Computed values

Formula; Space group; System; measured; Functional; Remark; Result
half-Heusler TaCoSn; -; -; -; DFT (LDA); without LO-TO splitting; highest-frequency Γ mode without LO–TO splitting 270 cm⁻¹
orthorhombic As1 In3 P2; No. 31; -; -; GFN1-xTB (tight binding); -; minimum optical phonon frequency ω_min at the Γ point (imaginary modes negative) 22.77 cm⁻¹
NaCl-type NpS; -; -; -; DFT-r2SCAN; -; "density 9.84 g/cm³; spin-orbit-corrected formation energy per atom -1.877 eV per atom"
monoclinic K3 Lu3 S4 Se2; No. 12; -; -; r2SCAN+D3(BJ); -; "reciprocal of the direction-averaged inverse hole effective mass 0.496 m₀; energy relative to the composition-weighted average of KLuSe2 and KLuS2 in their P-3m1 forms 4.518 meV/atom"
monoclinic Cl4 Ta1; No. 12; -; volume = 24.57 Å³/atom (diffraction); r2SCAN+rVV10; -; atomic volume 24.2 Å³/atom
tetragonal Mn1 Nd1 O1 Sb1; No. 129; -; -; DFT-r2SCAN; -; atomic volume 20.9 Å³/atom
trigonal F6 Sr1 V2; No. 162; temperature: 300 K; -; r2SCAN+U; -; "κL 3.7 W m⁻¹ K⁻¹; isotopically pure lattice thermal conductivity 3.7 W m⁻¹ K⁻¹; lattice thermal conductivity at a grain size of 100 nm 2.9 W m⁻¹ K⁻¹; lattice component of thermal diffusivity 1.6 mm²/s; CV per unit volume 2.41 MJ/(m³ K); anharmonic phonon linewidth as a percentage of phonon frequency (weighted by heat capacity) 2.6"
monoclinic Al1 Mg2 Ni2; No. 15; -; -; DFT-r2SCAN; -; "σ_abs/V for a small spherical nanoparticle in water at λ = 400–700 nm 17 μm²/μm³; σ_abs/V for a small spherical nanoparticle in water at λ = 700–1350 nm 4.5 μm²/μm³"
calcite (CaCO3); -; -; bulk modulus = 76.8 GPa (calcite); SCAN, Reuss's bound, as under hydrostatic pressure; -; compression modulus 81 GPa
tetragonal Mg2 Ni1 Pd1 Rh2 Zn2; No. 115; -; -; DFT-r2SCAN; -; "optical reflectivity R at 450 nm 53 %; optical reflectivity R at 550 nm 56 %; optical reflectivity R at 633 nm 59 %; optical reflectivity R at 650 nm 59 %"
Pd7Ga3; C2/m; neutral Ga vacancy, site 4i at 0.19 0 0.16, Ga-rich; -; DFT-r2SCAN; -; "ΔEf without atomic relaxation 2.63 eV; ΔM_net 0.0 Bohr magnetons"
trigonal Fe1 O6 Os1 Sr1; No. 149; -; -; DFT-HSE06; -; "size of the largest magnetic moment inside any iron atomic sphere 4.00 Bohr magnetons; size of the largest magnetic moment inside any osmium atomic sphere 0.42 Bohr magnetons"
monoclinic Ge1 Te6 Ti1; No. 12; -; -; r2SCAN + SOC; The undoped crystal's own electrons and holes change the coefficient by 10 μV/K or more up to 10¹⁹ per cm³ at 600 K and up to 10²⁰ at 900 K, and the second set's often at heavier doping and lower temperature too. Those values, of which some even have their sign reversed, hang on the gap, and on giving electrons and holes the same relaxation time. r2SCAN usually makes a gap too narrow. HSE06 gives these bands a gap of 0.48 eV; "intrinsic electrical conductivity divided by the relaxation time at room temperature 0.0065 ×10¹⁸ per Ω m s; intrinsic electrical conductivity divided by the relaxation time at 600 K 0.45 ×10¹⁸ per Ω m s; intrinsic electrical conductivity divided by the relaxation time at 900 K 2.1 ×10¹⁸ per Ω m s"
orthorhombic O3 Tm1 V1; No. 62; -; -; r2SCAN+U; -; "hole effective mass along a 3.1 m₀; c-axis hole effective mass 10 m₀; hole effective mass along b 12 m₀"
rhombohedral Fe8 Hf3 Mg1; No. 160; -; -; DFT-r2SCAN; -; "average Bader charge of Mg 1.56 e; average Bader charge of Hf 1.29 e; average Bader charge of Fe -0.68 e"
orthorhombic Cl1 Cu1 Hg1 S1; No. 51; -; -; r2SCAN+rVV10; -; "Cl 3p electron count per atom (filled states) 5.7; occupied Cl 3p band centre relative to the VBM -3.70 eV"
Tl (0001) coating on PtSi (111); -; -; -; r2SCAN+rVV10; -; "interface separation energy 1.43 J/m²; work of adhesion Wad (at most 2γ_metal) 0.94 J/m²; wetting angle θ 0 degrees; equilibrium interfacial distance d0 1.93 Å"
monoclinic Cl6 K2 Na1 U1; No. 14; -; -; r2SCAN+U shifted to the HSE06 gap; -; "threshold energy for direct absorption of 1 per micrometer 3.30 eV; calculated offset of the absorption onset above the band gap 0.04 eV; threshold energy for direct absorption of 10 per micrometer 3.46 eV; direct contribution to the absorption coefficient at 589 nm 0.00 per μm; theoretical maximum power conversion efficiency of a 0.5 μm thick solar cell from direct absorption 1.9 %"
rhombohedral Co3 Sc2 V1; No. 166; -; -; DFT-r2SCAN; -; "V quadrupolar coupling magnitude 1.97 MHz; V NQR frequency ν_NQR (highest line) 0.423 MHz; principal component of the electric field gradient at the cobalt site 5.08 ×10²¹ V/m²; EFG asymmetry parameter η at the Co site 0.19; Co quadrupolar coupling magnitude 51.6 MHz; Co NQR frequency ν_NQR (highest line) 11.0 MHz"
tetragonal Ag2 F4 Na1; No. 141; -; -; DFT-HSE06; -; size of the largest magnetic moment inside any silver atomic sphere 0.32 Bohr magnetons
LiYGa4; P-6m2; -; -; DFT-r2SCAN; -; "real part of the dielectric function at 633 nm 4.2; optical dielectric constant (imaginary part, 633 nm) 37"
monoclinic Au2 Pd2 Ta1; No. 12; -; -; DFT-r2SCAN; -; "Ta 5d projected DOS at the Fermi level (states/eV per Ta atom) 0.73; Pd 4d projected DOS at the Fermi level (states/eV per Pd atom) 0.17; Au 5d projected DOS at the Fermi level (states/eV per Au atom) 0.071"
orthorhombic Ce2 H1 Li1 O3; No. 71; -; -; r2SCAN+U and HSE06; -; "strongest IR peak position 187 cm⁻¹; IR intensity of the most intense mode 1390 km/mol; total infrared absorption intensity 8227 km/mol; highest polar longitudinal optical phonon frequency 1422 cm⁻¹"
orthorhombic Ge1 Na2 O3; No. 36; -; -; DFT-r2SCAN; -; compression modulus 61 GPa
L10 TaIr; -; -; -; DFT-PBEsol; -; "minimum optical phonon frequency ω_min at the Γ point (imaginary modes negative) 126.3 cm⁻¹; basal-plane resistivity due to electron-phonon scattering at room temperature 14.37 μΩ cm; c-axis electron-phonon resistivity at room temperature 13.47 μΩ cm; λe-ph 0.733; 300 K electron mean free path 6.051 nm"
Fe2CuGe2; Pnma; -; -; DFT-r2SCAN; -; formation energy 0.07 eV per atom
SrLa4Mg5; P4/mmm; -; -; DFT-r2SCAN; -; DOS at the Fermi level 0.84 per eV per atom
tetragonal Cs2 H4 Ni1; No. 139; -; -; r2SCAN shifted to the HSE06 gap; -; "ordinary refractive index at 589 nm 1.74; refractive index n in the crystallographic c direction at λ = 589 nm 1.82"
monoclinic Li1 Na3 Sb2 Se6; No. 12; -; -; DFT-r2SCAN; -; formation energy -0.81 eV per atom
orthorhombic H4 Na1 Pd3; No. 55; (010) surface; -; DFT-r2SCAN; -; surface energy per unit area 0.62 J/m²
hexagonal Al5 Mn1; No. 182; (10-10) surface, t_film = 8.2 Å; -; DFT-PBEsol; doubtful; "mean nearest-neighbour (NN) spacing 2.539 Å; geometric slab thickness excluding atomic radii 7.062 Å; smallest interatomic separation 2.389 Å"
monoclinic O1 Se2 Sr1 V1; No. 12; (100) surface, top layer a half layer of Se, then O and, on the other side, top layer a half layer of Se, then Se and 2 V; -; DFT-r2SCAN; -; "mean specific surface energy 0.97 J/m²; isotropic part of the mean tensile surface stress 0.4 N/m"